With PET-OMat-S (machine-learned potential), we obtain for Ce1 Ru2 Sb2 [I4/mmm, tetragonal] a K0 of 100 GPa.
Calculations on Ag1 Bi1 Br3 Cl3 Fr2 [Fmm2, orthorhombic] with PET-MAD-S 1.6 (machine-learned potential) yield a K0 of 27 GPa.
With PET-OMat-S (machine-learned potential), we obtain for Al3 As2 Ga1 P1 Sb1 [P1, triclinic] a K0 of 63 GPa.
Calculations on Sr6N2Te3 [R-3c] with r2SCAN+rVV10 yield a K0 of 43 GPa.
With r2SCAN, we obtain for Al1 Ga3 N4 [Cm, monoclinic] a K0 of 201 GPa.
With r2SCAN, we obtain for Eu1 Ni2 P4 [Fddd, orthorhombic] a K0 of 116 GPa.
With r2SCAN+rVV10, we obtain for As2 Mg5 Te4 Zn2 [P-3m1, trigonal] a K0 of 58 GPa.
Calculations on Au2 Ba1 Ga2 Mg2 [R-3m, rhombohedral] with r2SCAN yield a K0 of 58 GPa.
With PET-MAD-S 1.6 (machine-learned potential), we obtain for Nb3InN [Cmcm] a K0 of 139 GPa.
Calculations on Au1 Bi2 Cu1 Sr4 [P4/mmm, tetragonal] (1/1 SL) with PET-MAD-S 1.6+D3(BJ) (machine-learned potential) yield a K0 of 34 GPa.
Calculations on trigonal dititanium carbide [R-3m, rhombohedral] with PET-OMAD-S (machine-learned potential) yield a K0 of 127 GPa.
Calculations on Sc3O3N [P21/m] with r2SCAN yield a K0 of 188 GPa.
Calculations on C1 In1 Zr3 [Pm-3m, cubic] with r2SCAN yield a K0 of 139 GPa.
Calculations on MnP-type NiSi [Pnma] with PBEsol yield a K0 of 185 GPa. Experiment gives NiSi (Pnma) a bulk modulus of 165 GPa (powder, 300 K, synchrotron X-ray diffraction in a diamond anvil cell).
With r2SCAN, we obtain for Cu2ZnSiSe4 (copper zinc silicon selenide) [I-4, tetragonal] a K0 of 71 GPa.
Calculations on Ba1 Ca2 In4 La1 [R-3m, rhombohedral] with r2SCAN yield a K0 of 36 GPa.
Calculations on Ba2AuZn3Ge4 [P-4m2] with r2SCAN yield a K0 of 63 GPa.
With r2SCAN+rVV10, we obtain for In1 K3 Sn1 [Cmc2_1, orthorhombic] a K0 of 11 GPa.
With r2SCAN, we obtain for Pt12ZnSn3 [P4/mmm] a K0 of 225 GPa.
Calculations on Ga1 Pt3 Si2 [P2_1/m, monoclinic] with r2SCAN yield a K0 of 176 GPa.
Calculations on C3 Co1 La4 [Pm-3m, cubic] with r2SCAN yield a K0 of 82 GPa.
Calculations on Y6MnSi2S14 [P3] with r2SCAN yield a K0 of 72 GPa.
Calculations on Ca1 Cu4 La1 [Imm2, orthorhombic] with r2SCAN yield a K0 of 64 GPa.
With PBEsol, we obtain for Ca1 Pb1 Sn2 Te4 [P2/m, monoclinic] a K0 of 45 GPa.
Calculations on S4 Sc4 Se1 Te1 [C2/m, monoclinic] with PBEsol yield a K0 of 56 GPa.
With PBEsol, we obtain for Br6 Cs2 Ga1 Na1 [Fm-3m, cubic] (using the Cs2NaInBr6 cell parameters) a K0 of 13 GPa.